Simulation summary

* LaNiNpO6 [P-31c]: r²SCAN+U hull distance 59 meV per atom, density ρ 6.84 g/cc
* CNaNiO7S [P21]: r²SCAN+U hull distance 89 meV per atom, density ρ 2.70 g/cc
* Al2N4Sr3 [C2/c]: r²SCAN hull distance 49 meV per atom, cohesive energy E_c 4.69 eV atom⁻¹, density ρ 4.52 g/cc [experiment: Al2N4Sr3 (orthorhombic): density = 4.38 g/cm³ (single crystal, calculated from lattice parameters)]
* F6KTl2V [P21/c]: r²SCAN+U hull distance 0.0 meV per atom, density ρ 5.78 g/cc, formation energy E_f calculated with spin–orbit coupling (SOC) -2.672 eV atom⁻¹
* CaCe2F4S2 [I4/mmm]: r²SCAN hull distance 0.0 meV per atom, cohesive energy E_c 5.82 eV atom⁻¹, density ρ 5.05 g/cc
* IrLiSbSc [F-43m]: r²SCAN hull distance 37 meV per atom, cohesive energy E_c 4.70 eV atom⁻¹, density ρ 9.20 g/cc, formation energy E_f calculated with spin–orbit coupling (SOC) -0.870 eV atom⁻¹
* CuF6K2Pd [I4/mmm]: r²SCAN hull distance 7 meV per atom, cohesive energy E_c 3.74 eV atom⁻¹, density ρ 4.21 g/cc
* C3H6KO7P [P212121]: r²SCAN+rVV10 hull distance 125 meV per atom, cohesive energy E_c 4.65 eV atom⁻¹, density ρ 1.94 g/cc
* AuBaLaSeTe2 [Cmcm]: r²SCAN+rVV10 hull distance 19 meV per atom, cohesive energy E_c 4.62 eV atom⁻¹, density ρ 7.12 g/cc, formation energy E_f calculated with spin–orbit coupling (SOC) -1.616 eV atom⁻¹
* C4H16B10 [C2/c]: r²SCAN+rVV10 hull distance 2 meV per atom, cohesive energy E_c 4.55 eV atom⁻¹, density ρ 1.14 g/cc
* BiSI [P21/m]: r²SCAN+rVV10 hull distance 33 meV per atom, cohesive energy E_c 2.83 eV atom⁻¹, density ρ 5.86 g/cc, formation energy E_f calculated with spin–orbit coupling (SOC) -0.361 eV atom⁻¹ [experiment: BiSI (Pnma): formation enthalpy = -120 kJ/mol (at 298 K, by electromotive force measurements); BiSI (paraelectric phase I, Pnma): density = 6.75 g/cm³ (X-ray density)]
* Fe2OSe2Sr [Pmmn]: r²SCAN hull distance 29 meV per atom, cohesive energy E_c 4.55 eV atom⁻¹, density ρ 4.98 g/cc
* HAsO3 [P21/c]: r²SCAN+rVV10 hull distance 35 meV per atom, cohesive energy E_c 3.97 eV atom⁻¹, density ρ 3.55 g/cc
* Li4GeO4 [Cmcm]: r²SCAN hull distance 0.0 meV per atom, cohesive energy E_c 4.54 eV atom⁻¹, density ρ 3.19 g/cc
* Na2GaAlO4 [I-4]: r²SCAN hull distance 13 meV per atom, cohesive energy E_c 4.92 eV atom⁻¹, density ρ 3.44 g/cc
* MoO6PaSr [P-31c]: r²SCAN hull distance 174 meV per atom, cohesive energy E_c 6.46 eV atom⁻¹, density ρ 6.09 g/cc, formation energy E_f calculated with spin–orbit coupling (SOC) -3.046 eV atom⁻¹